## DyFeC2 (Amm2), isolated Sc solute atom
r2SCAN results
remark: it replaces Dy; with a chemical potential of -1.29 eV for the replaced atom
heat of solution from its element: -0.79 eV

## K2TcBrCl5 (I4mm)
r²SCAN + spin-orbit coupling results
magnetic anisotropy constant: -0.24 MJ/m³
magnetic anisotropy energy: -0.35 meV per magnetic atom

## Cs4OAt2 (I4/mmm)
r²SCAN+rVV10 shifted to the HSE06 gap results
refractive index at 589 nm (across c): 1.82
refractive index at 589 nm (along c): 1.90

## K4CdP2 (R-3m)
r²SCAN+rVV10 results
remark: without LO-TO splitting
top optical phonon: 349 cm⁻¹
measured: highest zone-centre phonon 355 cm⁻¹ (powder, far-infrared absorption)